DFT results

GaAl3O6 (space group P-1) | r2SCAN | average electron effective mass: 0.39 m₀
Nb$_{2}$OsB$_{2}$ (space group P4/mnc) | r2SCAN | modulus of rigidity: 168 GPa | Young's modulus E: 425 GPa
(11-20)-oriented Ti$_{2}$Nb$_{2}$C$_{3}$N surface (space group R-3m), 7.7 Å thick layer | PBEsol | calculated E$_{g}$: 0.00 eV
Nb$_{5}$Si$_{3}$ (space group I4/mcm) | rVV10 | cell volume per atom: 16.4 Å3/atom [experimental value: volume 16.03 Å³/atom (diffraction)]
Na4SrAs2 (space group R-3m) | PBEsol | lowest optical-branch frequency at the BZ center (negative for an imaginary mode): 76.76 1/cm
AgPd (space group I4$_{1}$/amd) | LDA | cell volume per atom: 15.1 Å3/atom
MgZr(SO$_{4}$)$_{3}$ (space group R3c) | HSE06 | high-frequency dielectric constant: 2.45 | refraction index: 1.56 | double refraction: 0.018 | electronic zero-frequency reflectivity R(0): 0.048 | electronic polarizability: 19.3 Å³ per formula unit
RbPtH2 (space group Cmcm) | r2SCAN | density ρ: 5.814 g/cc | mean nearest-neighbour distance: 2.026 Å | cell parameter a: 5.480 Å | lattice parameter b: 11.07 Å | lattice parameter c: 5.321 Å | average distance from the Rb site to its 8 nearest neighbors: 3.124 Å
epsilon-MoO$_{3}$, missing O atom, site multiplicity 2, Wyckoff letter e, coordinates 0.6 0.25 0.18 | DD-RSH-CAM (remark: further charges may be stable) | (2+/+) double donor level above the valence band: 2.74 eV | (2+/+) double donor level below the conduction band: 1.92 eV | (+/0) donor level above the valence band: 3.43 eV | donor ionization energy (+/0): 1.24 eV
Ti$_{2}$SeS$_{3}$ (space group Pm) | r²SCAN+rVV10 | Drude plasma energy ħΩ_p: 0.65 eV | r.m.s. Fermi speed: 2.64 ×10⁵ m/s | ρ$_{0λ}$ product: 349 ×10⁻¹⁶ Ω m² | lowest Drude plasma frequency: 0.25 eV | ħω_p (max): 0.83 eV | ρλ along the most favorable axis: 249 ×10⁻¹⁶ Ω m²
CaMg2CrN4 (space group Pmn21) | r2SCAN | stiffness coefficient c$_{44}$: 46.1 GPa | stiffness coefficient c$_{55}$: 72.5 GPa | stiffness coefficient c$_{66}$: 65.4 GPa
ScInSb2Te6 (space group Imm2) | PBEsol | lowest optical-branch frequency at the BZ center (negative for an imaginary mode): 12.49 1/cm
TaPt$_{6}$Pb (space group Amm2) | r2SCAN | cell volume per atom: 16.5 Å3/atom
MgC$_{2}$, film, in (110) orientation,, roughly 14 angstroms thick | PBEsol | E$_{vac}$ − E$_{VBM}$: 6.36 eV
BaSrMgSbAs (space group Cmc2$_{1}$) | r²SCAN+rVV10 | stiffness coefficient c$_{11}$: 71.7 GPa | stiffness coefficient c$_{12}$: 18.5 GPa | stiffness coefficient c$_{13}$: 28.3 GPa | stiffness coefficient c$_{22}$: 53.9 GPa | stiffness coefficient c$_{23}$: 26.2 GPa | stiffness coefficient c$_{33}$: 68.9 GPa
w-BN (space group P6$_{3}$mc), +0.75% shear, axes [11-20] and [1-100] | non-SCC DFTB (tight binding) | lowest optical-branch frequency at the BZ center (negative for an imaginary mode): 461.5 1/cm
Sc$_{2}$Cu$_{3}$Zn (space group P6$_{3}$/mmc) | r2SCAN | mean net atomic charge of Sc from Bader analysis: 1.49 e | mean net atomic charge of Cu from Bader analysis: -0.78 e | mean net atomic charge of Zn from Bader analysis: -0.64 e
SrCoOSe (space group P6$_{3}$mc) | r²SCAN+rVV10 | cell volume per atom: 19.7 Å3/atom
Cs2PuTa3O12 (space group R-3m) | r²SCAN+U | unsigned quadrupole coupling constant (QCC) of Ta: 2605 MHz | maximum tantalum nuclear quadrupole resonance (NQR) frequency: 557 MHz
Zn$_{3}$CdSSe$_{2}$Te (space group P1), +1.6% axial strain along [001] at fixed cross-section | PBEsol | lowest optical-branch frequency at the BZ center (negative for an imaginary mode): 57.79 1/cm
Sr$_{2}$MgCuZn$_{2}$ (space group Ibam) | r2SCAN | average atomic basin volume of strontium from Bader analysis: 24.2 Å^3 | average atomic basin volume of magnesium from Bader analysis: 11.5 Å^3 | average atomic basin volume of copper from Bader analysis: 19.7 Å^3 | average atomic basin volume of zinc from Bader analysis: 38.8 Å^3
Sr$_{3}$Cu$_{3}$(PO$_{4}$)$_{4}$ (space group P2$_{1}$/c) | r2SCAN | bulk modulus B$_{0}$: 72 GPa
Pr$_{2}$O$_{2}$Te (space group I4/mmm), conduction-band electrons | HSE06 | thermoelectric power (TEP) at 900 K with doping of 1e+18 per cubic centimetre: -784 μV K⁻¹ | thermoelectric power (TEP) at 900 K with doping of 1e+19 per cubic centimetre: -586 μV K⁻¹ | thermoelectric power (TEP) at 900 K with doping of 1e+20 per cubic centimetre: -386 μV K⁻¹ | thermoelectric power (TEP) at 900 K with doping of 1e+21 per cubic centimetre: -181 μV K⁻¹
YbCmO$_{4}$ (space group R-3m) | r2SCAN (remark: Two compounds that might be among its lowest competing phases, YbCmO3 (structure by analogy, space group C2, with 40 atoms in its primitive cell) and Yb6Cm3O17 (structure by analogy, space group C2, with 26 atoms in its primitive cell), went uncalculated, so the energy above the hull may be too low) | energy above hull (E$_{hull}$): 64 meV per atom
C$_{8}$H$_{8}$DyNO$_{9}$ (space group P-1) | r²SCAN+rVV10 (remark: 4f levels left out) | energy above hull (E$_{hull}$): 113 meV per atom | density ρ: 2.61 g/cc
PdF$_{4}$ (space group Fdd2) | r2SCAN (remark: signs depend on the cell's orientation) | SHG tensor component d$_{31}$: -24.5 pm/V | SHG tensor component d$_{32}$: -18.3 pm/V | SHG tensor component d$_{33}$: 0.88 pm/V
SrSn$_{5}$Cl$_{12}$ (space group C2/m) | r²SCAN+rVV10 | energy above hull (E$_{hull}$): 98 meV per atom | cohesive energy per atom: 3.35 eV per atom | density ρ: 3.47 g/cc | energy of formation including the spin-orbit interaction: -1.400 eV per atom
orthorhombic CsAgCl$_{2}$, Cl self-interstitial | r²SCAN+rVV10 with HSE06 band edges (remark: further charges may be stable) | 0–0 transition energy for electron capture starting from charge state 0: 2.07 eV | relaxation energy for electron capture in charge state 0: 0.84 eV | mean phonon energy E$_{ph}$ for capture of an electron by the 0 charge state: 25 meV | lower bound on the Huang–Rhys factor S for electron capture in charge state 0: 33.7 | classical ΔE$_{b}$ for nonradiative electron capture at charge 0: 0.44 eV | luminescence band maximum for radiative capture of an electron by the defect with charge 0: 1.22 eV
Ca2La2MgTi3O12 (space group P1) | r2SCAN | nearest-neighbour bond length d(Ti–O): 1.90 Å | nearest-neighbour bond length d(Mg–O): 2.03 Å | nearest-neighbour bond length d(Ca–O): 2.34 Å | nearest-neighbour bond length d(La–O): 2.37 Å
Na$_{2}$Te (space group Fm-3m) | r²SCAN+rVV10 | average phonon frequency of the Na atoms: 146 1/cm | average phonon frequency of the Te atoms: 79 1/cm
Ta$_{3}$Mo$_{5}$ (space group P2/m) | r2SCAN | formation enthalpy: -0.18 eV per atom
LiIO$_{4}$ (space group P2$_{1}$/c) | r2SCAN | formation enthalpy: -0.69 eV per atom